DFT results

formula & space group & case & theory & remark & result & observed \\
\hline
Ba2CaSb2 & P-3m1 & on the lattice of Ba2SrSb2 & PET-OMat-S (machine-learned potential) & - & elastic stiffness coefficient c11 31.03 GPa; elastic stiffness coefficient c12 23.07 GPa; elastic stiffness coefficient c13 12.92 GPa; elastic stiffness coefficient c33 36.47 GPa; elastic stiffness coefficient c44 14.02 GPa & - \\
SnGeSeTe & P21/m, #11 & [010] axis strained uniaxially by -1% & r²SCAN+rVV10 & - & softest optical mode frequency at q = 0 (negative if unstable) 30.78 cm⁻¹ & - \\
Hf4Nb2Al3C3 & C2/c, #15 & - & DFT (r2SCAN) & - & electron occupation of the 5d subshell per hafnium atom 3.0; occupied Hf 5d band center relative to the Fermi level -2.78 eV; electron occupation of the 4d subshell per niobium atom 4.1; occupied Nb 4d band center relative to the Fermi level -2.84 eV; electron occupation of the 3p subshell per aluminum atom 2.2; occupied Al 3p band center relative to the Fermi level -2.53 eV & - \\
Ni2RhCu5 & Pbam, #55 & - & DFT (r2SCAN) & - & ε″ (interband, 0.5 eV) 119; ε″ (interband, 0.75 eV) 99; ε″ (interband, 1 eV) 67; ε″ (interband, 1.25 eV) 38; ε″ (interband, 1.5 eV) 27; ε″ (interband, 2 eV) 20 & - \\
Hf3Pt4Zn2 & C2/m, #12 & - & DFT (r2SCAN) & - & volume per atom 17 Å3/atom & - \\
ZrZnGa2 & P4/mmm, #123 & - & DFT (r2SCAN) & - & bulk modulus K 112 GPa & - \\
interface of AlAs1−xSbx (x = 0.1875) with InxGa1−xAs (x = 0.375) (substrate: In0.3125Ga0.6875As(001)) & - & - & HSE06+SOC & - & CBM of In0.375Ga0.625As relative to AlAs0.8125Sb0.1875 -0.559 eV; VBM of AlAs0.8125Sb0.1875 relative to In0.375Ga0.625As -0.301 eV; theoretical energy gap of AlAs0.8125Sb0.1875 1.615 eV; theoretical energy gap of In0.375Ga0.625As 0.756 eV & - \\
TlSrVO4 & P212121, #19 & 300 K & DFT (r2SCAN) & - & median mean free path of heat-carrying phonons 9.4 nm; median heat-carrier speed 1.7 km/s; τ_median of heat-conducting phonons 6.3 ps & - \\
Cs4BeBi2 & R-3m, #166 & - & DFT (PBEsol) & - & elastic stiffness coefficient c13 4.91 GPa; elastic stiffness coefficient c33 26.86 GPa; elastic stiffness coefficient c44 3.32 GPa; Hill-averaged Poisson ratio 0.318; longitudinal wave speed cL in a polycrystal 1.924 km/s; polycrystalline shear wave velocity 0.994 km/s & - \\
BaSn2 & Fd-3m, #227 & - & DFT (r2SCAN) & - & optical absorption per unit volume of a small spherical particle in water between 400 and 700 nm 22 μm²/μm³; optical absorption per unit volume of a small spherical particle in water between 700 and 1350 nm 3.7 μm²/μm³ & - \\
RbTl2I3 & I4/mmm & - & r²SCAN+rVV10 & - & occupied I 5p band centre relative to the VBM -1.43 eV & - \\
C12H8MnN2O4 & C2/c, #15 & - & r²SCAN+rVV10 & - & Pugh's ratio B/G 3.20; longitudinal acoustic velocity 4.29 km/s; transverse sound velocity 2.01 km/s; average sound velocity 2.27 km/s; characteristic Debye temperature Θ 317 K; lower limit of lattice thermal conductivity 1.0 W/mK & - \\
Mo3Rh & Pm-3n, #223 & - & HSE03 & - & density of electronic states g(E) within roughly 0.2 eV on either side of the Fermi level 0.979 states/eV per atom & - \\
1T-ZrTe2 & - & - & r²SCAN+rVV10 & - & Zr phonon band center 129 cm⁻¹; Te phonon band center 106 cm⁻¹ & - \\
LiRh2Si2 & P4/mbm, #127 & - & DFT (r2SCAN) & - & superconducting gap Δ 0.023 meV; London length λL 54 nm; coherence length in the superconducting state 4400 nm; electronic specific heat coefficient γ including electron-phonon enhancement 3.5 mJ/(K² mol of formula units); D(EF) including both spins 0.22 per eV per atom; Drude plasma frequency 4.3 eV & - \\
MoWGe4 & Cmmm, #65 & pressurized to 8 GPa & DFT (PBEsol) & - & volume per atom 14 Å3/atom & - \\
infinite-layer SrCuO2 & P4/mmm & -2.4% biaxial strain in the (100) plane & vdW-DF & - & theoretical band gap 0.0 eV & unstrained SrCuO2 (Cmcm): band gap = 1.42 eV (single crystal, 300 K, polarized absorption) \\
Ca5Bi3F & I4/mcm, #140 & - & r²SCAN+rVV10 & - & mean atoms-in-molecules (AIM) basin volume for Ca 15.6 Å³; mean atoms-in-molecules (AIM) basin volume for Bi 54.7 Å³; mean atoms-in-molecules (AIM) basin volume for F 15.8 Å³ & - \\
GdZr2F11 & Ibam, #72 & - & DFT (r2SCAN) & - & magnitude of the Zr quadrupole coupling constant 27.3 MHz; highest Zr NQR frequency 8.13 MHz & - \\
Ca2TiTaN4 & P2/m, #10 & - & DFT (r2SCAN) & - & Fermi-level DOS including spin-orbit effects 0.23 per eV per atom; SOC-corrected cohesive energy 5.99 eV atom⁻¹ & - \\
LaNiZnSi & R3m, #160 & - & PET-OMat-S (machine-learned potential) & - & softest optical mode frequency at q = 0 (negative if unstable) 106.3 cm⁻¹ & - \\
RhClF8 & P-1, #2 & - & r²SCAN+rVV10 & - & ΔE_hull 0.0 meV per atom; atomisation energy per atom 2.67 eV atom⁻¹; density 3.61 g cm⁻³ & - \\
Ca2In4Sn3 & C2/m, #12 & - & DFT (r2SCAN) & - & ε″ (interband, 0.5 eV) 129; ε″ (interband, 0.75 eV) 85; ε″ (interband, 1 eV) 59; ε″ (interband, 1.25 eV) 46; ε″ (interband, 1.5 eV) 37; ε″ (interband, 2 eV) 23 & - \\
BiSbTe2S & R3m, #160 & - & HSE06+SOC & - & intrinsic Seebeck coefficient along the a axis at 900 K -60 μV K⁻¹; thermoelectric power of the undoped crystal parallel to the c axis at 900 K 189 μV K⁻¹ & - \\
CdSnGeO5 & C2/c, #15 & - & HLE17 & doubtful & directionally averaged hole effective mass (harmonic mean) 3.844 mₑ & - \\
CdAlGaSe3Te & P1, #1 & -1.5% biaxial strain parallel to (100) & DFT (LDA) & - & volume per atom 26 Å3/atom & - \\
K3Pd8Hg & P3m1, #156 & - & DFT (r2SCAN) & - & shear modulus μ 20 GPa; Young's modulus 54 GPa & - \\
RbBrF6 & R-3m & - & DFT (r2SCAN) & - & band gap Eg neglecting spin-orbit coupling (r2SCAN) 4.23 eV & - \\
Zr4Co4Ge7 & I4/mmm, #139 & - & DFT (r2SCAN) & - & average Bader charge of Zr 1.41 e; average Bader charge of Co -0.26 e; average Bader charge of Ge -0.66 e & - \\
SrGeSe2 & P21/c & - & an optimally tuned hybrid (PBE-based) & - & optimally tuned αSR 36.9 %; spread of the Wannier function used for tuning 2.43 Å² & - \\
Te2As2S & R-3m & - & PET-MAD-S 1.6+D3(BJ) (machine-learned potential) & - & bulk modulus K 32 GPa & - \\
LuGaNb2O8 & Cm, #8 & - & DFT (PBEsol) & without LO-TO splitting & highest-frequency Γ mode without LO–TO splitting 885 cm⁻¹ & - \\